With HSE06, we obtain for NaAuNpTe₃ (Cmcm) a computed band gap of 0.8 eV.
With r2SCAN, we obtain for Fe₅CoB₂ (Amm2) a magnetic moment of 1.8 μB per atom.
With r2SCAN+rVV10, we obtain for a-Si₄₆B₅N₄₉ (2.811 g/cm3) (remark: a learned potential made the glass; this method failed its lab check; its conductivities tend to be low) a Allen-Feldman thermal conductivity (100 K) of 0.475 W/(m K), a Allen-Feldman thermal conductivity (150 K) of 0.748 W/(m K), a Allen-Feldman thermal conductivity (200 K) of 0.948 W/(m K), a Allen-Feldman thermal conductivity (250 K) of 1.09 W/(m K), a Allen-Feldman thermal conductivity (400 K) of 1.33 W/(m K) and a Allen-Feldman thermal conductivity (500 K) of 1.41 W/(m K).
Calculations on Na₄PdIn₃O₈ (C2/m) with r2SCAN yield a distance to the next valence band of its spin of 0.87 eV.
With r2SCAN+rVV10, we obtain for NaTlCe₂Te₄ (P2/m) an energy above hull of 12 meV/atom, a cohesive energy of 4.17 eV/atom and a density of 5.96 g/cm³.
Calculations on Y₄TiSi₂O₉F₆ (Cmcm) (for T = 600 K) with r2SCAN yield a frequency below which heat is carried in 100 nm grains (50%) of 74 cm-1 and a frequency below which heat is carried in 100 nm grains (90%) of 343 cm-1.
Calculations on the point defect Ca_Zr in Ruddlesden-Popper Ba₂ZrO₄ (sublattice concentration 1/5) with PBEsol yield a computed widest gap near the Fermi level of 3.381 eV and a computed gap between filled and empty levels of 0.000 eV.
With HSE06, we obtain for Y4IrSe2S (Imma) a computed band gap of 0.0 eV.
Calculations on MnCr2HfS6 (R3) with r2SCAN yield a bulk modulus of 88 GPa.
With r2SCAN, we obtain for SrBi₂ (P2₁/m) a volume of 35 Å³ per atom.
With r2SCANh, we obtain for La₃LuMo₆O₂₄ (P1) (spin-paired calculation) a computed band gap of 4.6 eV.
Experimentally, FePO4 (Pnma) has an ordered moment of 4.15 μB (for Fe, at 2 K, by neutron diffraction, on a powder). With r2SCAN+U, we obtain for monoclinic ferric orthophosphate a largest atomic moment of 3.90 μB, a magnetisation of 0.00 T and a lead of parallel spins over the best other order of -29 meV per magnetic atom.
With r2SCAN, we obtain for YCoNi (P6̄m2) a states at the Fermi level per eV per atom of its element (Y 4d) of 0.18, a states at the Fermi level per eV per atom of its element (Co 3d) of 0.24 and a states at the Fermi level per eV per atom of its element (Ni 3d) of 0.16.
With r2SCAN with HSE06 band edges, we obtain for Li on Sr's site in beta-SrCN2 (R-3m) (in the growth that favours it most) (remark: further charges may be stable) a formation energy with Fermi level at valence band top (charge 0) of 2.93 eV and a formation energy with Fermi level at valence band top (charge -1) of 4.21 eV.
Calculations on Ba₆Cu₁₁F₃₄ (P1̄) with r2SCAN+U yield a formation energy of -2.7 eV per atom.
Calculations on CaScZnGa (F4̄3m) with r2SCAN yield an elastic constant (C11) of 92.6 GPa, an elastic constant (C12) of 42.7 GPa and an elastic constant (C44) of 52.5 GPa.
With r2SCAN+U, we obtain for FeSnF₆ (P1̄) (remark: without LO-TO splitting) a highest zone-center phonon of 604 cm⁻¹.
With mBEEF, we obtain for the neutral point defect Ge_Ag in CaAg₂Ge₂ (I4/mmm) (25 atoms/cell) a density of states within about 0.4 eV of the Fermi level of 0.263 states/eV per atom.
Calculations on MnP-type NiSi (Pnma) (at 600 K) with r2SCAN (remark: metallic, and in good metals electrons carry most of the heat; by r2SCAN, their part is 79 W/(m K) at 300 K; the lattice part leaves out scattering by electrons, so may be too high) yield a lattice thermal conductivity (a) of 5.5 W/(m K), a lattice thermal conductivity (b) of 5.3 W/(m K) and a lattice thermal conductivity (c) of 5.9 W/(m K).
With r2SCAN+rVV10, we obtain for amorphous 51.3ZnO·25.6GeO₂·20.5WO₃·2.6Al₂O₃ (remark: a learned potential made the glass) a density of 5.36 g/cm³.
Calculations on TiCoNi2 (I4/mmm) with r2SCAN yield a formation energy of -0.3 eV per atom.
Calculations on CuHPO₃·2H₂O (P2₁2₁2₁) with HSE06 yield a computed least direct gap of 4.39 eV.
With r2SCAN, we obtain for CaMn₃Ge (C2) a magnetic moment of 0.0 μB per atom.
With r2SCAN, we obtain for Rh₆Zn₅Ge (Cmmm) a unscreened plasma energy of free electrons of 5.97 eV, a least unscreened plasma energy over polarisations of 5.70 eV, a lowest plasmon of 19.18 eV, a sunlight absorbed by an opaque piece of 40 %, a daylight through a 10 nm film of 27 % and a width of hyperbolic range of 0.00 eV.